Co1 Cr1 F6 [P-1, no. 2], evaluated at temperature T = 600 K by r²SCAN+U → lattice thermal conductivity (a) 4.0 W/(m K), lattice thermal conductivity (b) 4.3 W/(m K), lattice thermal conductivity (c) 5.7 W/(m K)
Cu1 Mn1 S4 Sn1 [Imma, no. 74], evaluated at temperature T = 300 K by r2SCAN (remark: metallic, and in good metals electrons carry most of the heat; the lattice part leaves out scattering by electrons, so may be too high) → lattice thermal conductivity 5.4 W/(m K), isotopically pure lattice thermal conductivity 5.4 W/(m K), lattice thermal conductivity in 100 nm grains 2.8 W/(m K), lattice thermal diffusivity 2.7 mm²/s, isochoric heat capacity 1.97 MJ/(m³ K), heat capacity weighted anharmonic linewidth percent of frequency 2.7
beta-Yb2Si2O7, evaluated at temperature T = 300 K by r2SCAN → lattice thermal conductivity 7.8 W/(m K), isotopically pure lattice thermal conductivity 7.9 W/(m K), lattice thermal conductivity in 100 nm grains 4.7 W/(m K), lattice thermal diffusivity 3.5 mm²/s, isochoric heat capacity 2.26 MJ/(m³ K), heat capacity weighted anharmonic linewidth percent of frequency 1.9 [measured: thermal conductivity 5.5 W/(m K) (polycrystal, 295 K, steady-state thermoreflectance)]
chalcopyrite InAlAs2 [I-42d], at 300 K by r²SCAN+rVV10 → lattice thermal conductivity 19 W/(m K), isotopically pure lattice thermal conductivity 19 W/(m K), lattice thermal conductivity in 100 nm grains 6.4 W/(m K), lattice thermal diffusivity 13 mm²/s, isochoric heat capacity 1.51 MJ/(m³ K), heat capacity weighted anharmonic linewidth percent of frequency 0.42